First-principles data

| Crystal | Symmetry | Case | experimental value | Method | Remark | Computed bandgap [eV] |
|---|---|---|---|---|---|---|
| trigonal CdDyTlCl6 | P-31c | - | - | r2SCAN+rVV10 | 4f levels left out | 4.01 |
| C2H6N10S2 | P-1 | -0.5% biaxial strain in the (001) plane | - | HSE06+D3 | - | 3.44 |
| vacancy-ordered double perovskite Cs2TeBr6 | Fm-3m | on the r2SCAN+rVV10 structure | optical gap 1.9 eV (powder, absorption edge) | G0W0 from r2SCAN, plus r2SCAN's shift by spin-orbit coupling | - | 3.28 |
| Ba3P2S8 | P-3m1 | - | - | DFT-HSE06 | - | 2.99 |
| rhombohedral Pt2Ge3Se5 | R-3m | - | - | DFT-HSE06 | - | 0.00 |
| orthorhombic SrS2 | Immm | - | SrS2 (C2/c): band gap 2.47 eV (nanostructure, diffuse reflectance) | DFT (LDA) | doubtful: the gap is so narrow that the bands may be crossed or inverted | 0.04 |
| tetragonal Np | P4/nmm | +2.4% biaxial strain in the (001) plane | unstrained Np (β, P4/nmm): band gap 0 eV (metallic, no gap) | PBEsol+SOC | - | 0.00 |
| CaAg2SnSe4 | I222 | - | - | r2SCAN+rVV10 | - | 0.31 |